Simulation summary

* monoclinic Hg₂PCl₂ in C2/m: HSE06 computed direct band gap 3.21 eV
* hexagonal LaCu₂ in P6/mmm: r2SCAN calculated density 7.14 g cm⁻³, decomposition energy (negative if stable) -35 meV per atom, cohesive energy 4.10 eV atom⁻¹, DOS at the Fermi level 0.60 per eV per atom
* In8Se5S3 in Cm, sheet, 2 layers: PET-OMAD-S+D3(BJ) (machine-learned potential) energy of cleavage 0.50 J/m²
* CaInI3 in Cmcm: r²SCAN+rVV10 electron effective mass 0.58 m_0
* 3R-MoS₂, nanosheet, number of layers: 4: LDA energy of cleavage 0.33 J/m²
* Zr2PbC in P63/mmc: r²SCAN+rVV10, from the optical spectrum ħω_p (Drude) 4.94 eV
* monoclinic NaNO in C2/m: the Bethe-Salpeter equation (on r²SCAN's bands) lowest singlet exciton binding energy from the Bethe–Salpeter equation 2.257 eV, energy offset ΔE of the lowest optically bright exciton from the lowest singlet state 748 meV, exciton singlet–triplet splitting 1324.7 meV
* beta-Sn in I41/amd, +1.6% biaxial strain in the (001) plane: PBEsol V/N 27.3 Å³ per atom; vs observed: unstrained Sn (I41/amd): volume 27.06 Å³/atom (298 K, diffraction)
* monoclinic CeCrOsO₆ in P2₁/c: r²SCAN+U largest atom-resolved magnetic moment 2.33 μB, spontaneous magnetization 0.00 T
* triclinic HgAlCl₄ in P-1: r²SCAN+rVV10 enthalpy of formation -1.48 eV atom⁻¹
* trigonal TlV₆S₈ in P-3: LDA V/N 14.7 Å³ per atom
* tetragonal SrCu₂B₂C in I4/mmm: r2SCAN calculated density 5.58 g cm⁻³, cohesive energy 5.01 eV atom⁻¹, DOS at the Fermi level 0.23 per eV per atom